Laboratory data

| composition | unit-cell volume [Å³], experimental |
|---|---|
| Zr3Y4O12 (δ-phase, rhombohedral, R-3, hexagonal axes, Z = 3, X-ray powder diffraction) | 747.6 |
| Co3Mo (P63/mmc, Z = 2, quoted from experiment) | 93.56 |
| H7C4SN3 (Pbca, 120 atoms per cell, 150 K, diffraction) | 1210 |
| Mg2TiO4 (tetragonal qandilite, P4122, Z = 4, low-temperature form synthesized at 773 K) | 300.3 |
| Cu2O (cubic, Pn-3m, 6 atoms per cell, 300 K) | 77.85 |
| Tl2SiF6 (Fm-3m, Z = 4) | 631.6 |
| Sn2ClF3 (P212121, Z = 4, diffraction) | 489.3 |
| HoFeO3 (orthorhombic perovskite, Pnma, 20 atoms per cell, 300 K, Pnma setting, powder X-ray diffraction) | 224.3 |
| CeIrSn (P-62m, 9 atoms per cell) | 195.3 |
| CrSb (NiAs type, P63/mmc, 4 atoms per cell) | 79.58 |
| Hf2SnC (211 MAX phase, hexagonal, P63/mmc, Z = 2, powder, 300 K, energy-dispersive synchrotron XRD) | 137.3 |
| YCuSb2 (P4/nmm, 8 atoms per cell, polycrystal, X-ray powder diffraction refinement) | 179.4 |
| ZnF2 (P42/mnm, Z = 2, 296 K) | 69.32 |
| NpOS (PbFCl type, P4/nmm, 6 atoms per cell) | 96.89 |
| LaRh3B (cubic perovskite, Pm-3m, 5 atoms per cell, 300 K, powder XRD) | 76.87 |
| Cs (Im-3m, 2 atoms per cell) | 231.5 |